Crystal & Space group & System & Method & Result & observed \\
\hline
ScIrPtAl & F-43m & - & r2SCAN & convex hull distance ΔE_hull 102 meV per atom; atomisation energy per atom 6.18 eV/atom; total DOS at the Fermi energy 0.54 per eV per atom; unrenormalised electronic heat capacity coefficient 5.04 mJ/(mol K²); theoretical density 12.32 g/cc; SOC-corrected formation energy -1.050 eV/atom & - \\
LaIrSn3 & Pmn21 & - & r2SCAN & convex hull distance ΔE_hull 31 meV per atom; atomisation energy per atom 4.79 eV/atom; total DOS at the Fermi energy 0.35 per eV per atom; unrenormalised electronic heat capacity coefficient 4.20 mJ/(mol K²); theoretical density 8.88 g/cc; SOC-corrected formation energy -0.622 eV/atom & - \\
A15 PtMo3 & - & - & r2SCAN & convex hull distance ΔE_hull 70 meV per atom; atomisation energy per atom 5.75 eV/atom; total DOS at the Fermi energy 0.94 per eV per atom; unrenormalised electronic heat capacity coefficient 8.84 mJ/(mol K²); theoretical density 12.95 g/cc; SOC-corrected formation energy -0.108 eV/atom & - \\
Mn3B4 & Immm, #71 & biaxial ε∥ = -2.4%, (100) plane & PBEsol+DMFT & electronic specific-heat coefficient γ 57.631 mJ/(mol K²) & - \\
TiFe2Ga & Fm-3m & - & PBEsol+DMFT & electronic specific-heat coefficient γ 23.052 mJ/(mol K²) & - \\
Nb3Rh & Pm-3n & - & r2SCAN & min. optical phonon freq. at Γ (imag. as negative) 110.5 cm^-1; orientation-averaged linear thermal expansion coefficient αL(300 K) 5.633 ppm/K; average Grüneisen parameter at room temperature 1.540; isobaric heat capacity at room temperature 97.28 J/(mol K); entropy at 298.15 K 132.36 J/(mol K) & - \\
ZrF & R-3m & - & r²SCAN+rVV10 & convex hull distance ΔE_hull 64 meV per atom; atomisation energy per atom 5.92 eV/atom; total DOS at the Fermi energy 0.21 per eV per atom; unrenormalised electronic heat capacity coefficient 1.00 mJ/(mol K²); theoretical density 5.60 g/cc & - \\
Al5In & P4/mmm, #123 & - & r2SCAN & convex hull distance ΔE_hull 90 meV per atom; atomisation energy per atom 3.30 eV/atom; total DOS at the Fermi energy 0.42 per eV per atom; unrenormalised electronic heat capacity coefficient 5.88 mJ/(mol K²); theoretical density 3.93 g/cc & - \\
IrVGe & P-6m2, #187 & - & r2SCAN & convex hull distance ΔE_hull 119 meV per atom; atomisation energy per atom 5.67 eV/atom; total DOS at the Fermi energy 0.60 per eV per atom; unrenormalised electronic heat capacity coefficient 4.20 mJ/(mol K²); theoretical density 12.12 g/cc; SOC-corrected formation energy -0.435 eV/atom & - \\
Cu2SBr2 & C2/m, #12 & - & r2SCAN & convex hull distance ΔE_hull 56 meV per atom; atomisation energy per atom 3.01 eV/atom; total DOS at the Fermi energy 0.55 per eV per atom; unrenormalised electronic heat capacity coefficient 6.50 mJ/(mol K²); theoretical density 4.49 g/cc & - \\
Fe6MgLa12 & Im-3, #204 & - & r2SCAN & convex hull distance ΔE_hull 155 meV per atom; atomisation energy per atom 3.91 eV/atom; total DOS at the Fermi energy 0.95 per eV per atom; unrenormalised electronic heat capacity coefficient 42.6 mJ/(mol K²); theoretical density 6.08 g/cc & - \\
Ga3Pt12Co & P4/mmm, #123 & - & r2SCAN & convex hull distance ΔE_hull 21 meV per atom; atomisation energy per atom 5.46 eV/atom; total DOS at the Fermi energy 0.70 per eV per atom; unrenormalised electronic heat capacity coefficient 26.6 mJ/(mol K²); theoretical density 18.26 g/cc; SOC-corrected formation energy -0.344 eV/atom & - \\
Ga2IrY & Cmcm, #63 & - & r2SCAN & convex hull distance ΔE_hull 18 meV per atom; atomisation energy per atom 5.06 eV/atom; total DOS at the Fermi energy 0.60 per eV per atom; unrenormalised electronic heat capacity coefficient 5.64 mJ/(mol K²); theoretical density 9.56 g/cc; SOC-corrected formation energy -0.831 eV/atom & - \\
In2TlMo3Hf6 & Cmmm, #65 & - & PBEsol+DMFT & electronic specific-heat coefficient γ 18.02 mJ/(mol K²) & - \\
SrGaPO & P63mc & - & r2SCAN & constant-volume heat capacity at 50 K 20.4 J/(mol K); constant-volume heat capacity at 100 K 46.4 J/(mol K); constant-volume heat capacity at 200 K 75.2 J/(mol K); constant-volume heat capacity at 298 K 86.4 J/(mol K); constant-volume heat capacity at 600 K 96.0 J/(mol K); constant-volume heat capacity at 1000 K 98.4 J/(mol K) & - \\
Ag2BeGeS4 & I-4 & - & r2SCAN & constant-volume heat capacity at 50 K 56.0 J/(mol K); constant-volume heat capacity at 100 K 100.8 J/(mol K); constant-volume heat capacity at 200 K 152.8 J/(mol K); constant-volume heat capacity at 298 K 174.4 J/(mol K); constant-volume heat capacity at 600 K 192.8 J/(mol K); constant-volume heat capacity at 1000 K 196.8 J/(mol K) & - \\
Rh2BaSb2 & I4/mmm, #139 & - & PBEsol+DMFT & electronic specific-heat coefficient γ 12.585 mJ/(mol K²) & - \\
Bi2WO10Te2 & C2/c, #15 & - & r²SCAN+rVV10 & lattice vibrational entropy at 50 K 39 J/(mol K); lattice vibrational entropy at 100 K 112 J/(mol K); lattice vibrational entropy at 200 K 249 J/(mol K); lattice vibrational entropy at 298 K 356 J/(mol K); lattice vibrational entropy at 600 K 584 J/(mol K); lattice vibrational entropy at 1000 K 766 J/(mol K) & - \\
K2NiF4-type dibarium stannate (Ba2SnO4) & - & - & r²SCAN+rVV10, harmonic & upper-to-lower edge frequency ratio of the lowest phonon band gap (r2SCAN, 1 if no gap) 1.07; r2SCAN ZPE 50.0 meV per atom; DFT (r2SCAN) vibrational entropy at T = 298 K 182.0 J/(mol K) & - \\
Pt12NiMg3 & P4/mmm, #123 & - & r2SCAN & convex hull distance ΔE_hull 5 meV per atom; atomisation energy per atom 5.36 eV/atom; total DOS at the Fermi energy 0.90 per eV per atom; unrenormalised electronic heat capacity coefficient 33.9 mJ/(mol K²); theoretical density 17.19 g/cc; SOC-corrected formation energy -0.468 eV/atom & - \\
CuNb2CS2 & P3m1, #156 & (11-20) facet, 5.0 Å thick film & PBEsol+DMFT & electronic specific-heat coefficient γ 4.050 mJ/(mol K²) & - \\
dmitryivanovite (calcium monoaluminate) (CaAl2O4) & - & - & r²SCAN, harmonic, at constant volume & constant-volume heat capacity at 298 K (r2SCAN, harmonic approximation) 119.7 J/(mol K) & heat capacity = 118 J/(mol K) (powder, 298 K, adiabatic calorimetry) \\
AlNi5S2 & I4/mmm, #139 & - & PBEsol+DMFT & electronic specific-heat coefficient γ 14.648 mJ/(mol K²) & - \\
CoSi2Al6 & P-62m, #189 & constrained to the CoGa2Al6 lattice & PBEsol+DMFT & electronic specific-heat coefficient γ 9.567 mJ/(mol K²) & - \\
Ni8Sb & I4/mmm, #139 & (001) facet, 5.4 Å thick film & PBEsol+DMFT & electronic specific-heat coefficient γ 255.96 mJ/(mol K²) & - \\
V2SSe2Te & P3m1, #156 & - & PBEsol+DMFT & electronic specific-heat coefficient γ 34.392 mJ/(mol K²) & - \\
InCuPtPd & Pmmm, #47 & - & r2SCAN & convex hull distance ΔE_hull 17 meV per atom; atomisation energy per atom 4.45 eV/atom; total DOS at the Fermi energy 0.21 per eV per atom; unrenormalised electronic heat capacity coefficient 2.04 mJ/(mol K²); theoretical density 13 g/cc; SOC-corrected formation energy -0.417 eV/atom & - \\
Ba5Au2O8 & I4/mmm & - & r2SCAN & constant-volume heat capacity at 50 K 100 J/(mol K); constant-volume heat capacity at 100 K 188 J/(mol K); constant-volume heat capacity at 200 K 284 J/(mol K); constant-volume heat capacity at 298 K 324 J/(mol K); constant-volume heat capacity at 600 K 360 J/(mol K); constant-volume heat capacity at 1000 K 369 J/(mol K) & - \\
FeVSb & P63/mmc, #194 & (11-20) facet, 4.3 Å thick film & PBEsol+DMFT & electronic specific-heat coefficient γ 30.33 mJ/(mol K²) & - \\
orthorhombic diantimony triselenide (Sb2Se3) & - & - & r²SCAN+rVV10 & density ρ at room temperature 5.66 g/cc; static-lattice bulk modulus 24 GPa; incompressibility at 0 K 24 GPa; incompressibility at room temperature 21 GPa; isobaric heat capacity at room temperature 122.0 J/(mol K); mass-specific heat capacity at room temperature 0.254 J/g·K & density = 5.89 g/cm³ (orthorhombic, single crystal, 293 K), bulk modulus = 30 GPa (powder, pressure-volume equation of state), heat capacity = 29.871 cal/(mol K) (298 K) \\
TiTa2C3 & I4/mmm, #139 & - & r2SCAN & min. optical phonon freq. at Γ (imag. as negative) 140.7 cm^-1; orientation-averaged linear thermal expansion coefficient αL(300 K) 5.539 ppm/K; average Grüneisen parameter at room temperature 1.862; isobaric heat capacity at room temperature 110.46 J/(mol K); entropy at 298.15 K 112.20 J/(mol K) & - \\
Y8RhCu2 & C2/m & - & r2SCAN & convex hull distance ΔE_hull 42 meV per atom; atomisation energy per atom 4.43 eV/atom; total DOS at the Fermi energy 0.69 per eV per atom; unrenormalised electronic heat capacity coefficient 17.8 mJ/(mol K²); theoretical density 5.49 g/cc & - \\